crystal  space group  system  lab value  functional  result
La6Rh2Ir  P21/c  -  -  r²SCAN  shortest La–Ir bond length 2.79 Å; shortest La–Rh bond length 2.84 Å
Rb2ZrCl6  P-3m1  -  Rb2ZrCl6 (Fm-3m): volume = 29.29 Å³/atom (diffraction)  r²SCAN  mean atomic volume 29 Å³/atom
TbAg2Si2  I4/mmm  -  -  r²SCAN  lightness (L*) 73; CIE 1976 a* coordinate 4; CIE 1976 b* coordinate 1; CIE 1976 a,b chroma 4
Ba3PbMgUO9  P4/nmm  -  -  r²SCAN  EST (electron) 0.08 eV; separation between the self-trapped electron level and the bottom of the conduction band 0.83 eV
NaCa2TcH6  Fm-3m  -  -  HSE  calculated min. direct gap 3.05 eV; calculated band gap in the presence of spin-orbit coupling 3.02 eV
Ca3AsN (100) (Pnma)/boron phosphide (110) (F-43m) interface  -  -  -  r²SCAN+rVV10  ideal work of separation 1.12 J/m²; minimum interfacial distance 2.97 Å
Sc2SbSe  Pmmn  -  -  r²SCAN  plasma energy ħω_p along a 2.8 eV; plasma frequency along the b axis 3.9 eV; ħω_p,c 3.0 eV
HgNb2O6  C2/m  -  -  r²SCAN  average Bader volume per Hg atom 18.3 Å^3; average Bader volume per Nb atom 9.6 Å^3; average Bader volume per O atom 14.2 Å^3
antifluorite Na2Se  -  H interstitial  -  r²SCAN+rVV10 with HSE06 band edges  unpaired-electron count n_unp at a net charge of +1 0.00; unpaired-electron count n_unp at a net charge of 0 1; unpaired-electron count n_unp at a net charge of -1 0.00
magnesium germanide (111) (Fm-3m)/indium monoselenide (0001) (P63/mmc) junction  -  -  -  r²SCAN+rVV10 with HSE06 band edges  VBO (Mg2Ge − InSe) 1.34 eV; CBO (Mg2Ge − InSe) 0.637 eV
LuInS3  Cmc21  -  -  rev-vdW-DF2  harmonic average of the effective mass of holes over crystal directions 0.524 m0
TaV2O6  P42/mnm  -  -  r²SCAN+U  ρ 6.58 g/cm^3; energy relative to competing phases 8 meV atom⁻¹